DFT results

With DFT (r2SCAN), we obtain for YThAl$_6$ (space group P$\bar{6}$m2, #187) an energy above hull of 0.0 meV/atom, a cohesive energy of 4.40 eV/atom, a states at Fermi level of 0.17 per eV per atom, an unenhanced Sommerfeld coefficient of 3.28 mJ/(mol K²), a density of 4.88 g/cm³ and a formation energy with spin-orbit coupling of -0.453 eV/atom.

Calculations on Ba$_2$Cu$_3$RhF$_{12}$ (space group R$\bar{3}$m, #166) with r2SCAN+U yield an energy above hull of 135 meV/atom, a states at Fermi level of 0.46 per eV per atom, an unenhanced Sommerfeld coefficient of 19.6 mJ/(mol K²) and a density of 5.05 g/cm³.

Calculations on Sn$_4$As$_3$ (space group R$\bar{3}$m, #166) with PBEsol + spin-orbit coupling yield a superconducting gap of 0.084 meV, a London penetration depth of 44 nm, a coherence length of 1600 nm, a Sommerfeld coefficient with phonon enhancement of 7.4 mJ/(K² mol of formula units), a states of both spins at Fermi level of 0.31 per eV per atom and a plasma energy of 5.4 eV. Measurements on Sn4As3 (R-3m) find a Sommerfeld coefficient of 6.657 mJ/(mol K²) (in a structure assigned to a non-centrosymmetric group, from 0.37 to 2 K, by heat capacity, on a single crystal).

With DFT (r2SCAN), we obtain for ZrTi$_2$ZnN (space group P4/mmm, #123) an energy above hull of 57 meV/atom, a cohesive energy of 5.21 eV/atom, a states at Fermi level of 0.47 per eV per atom, an unenhanced Sommerfeld coefficient of 5.55 mJ/(mol K²) and a density of 5.91 g/cm³.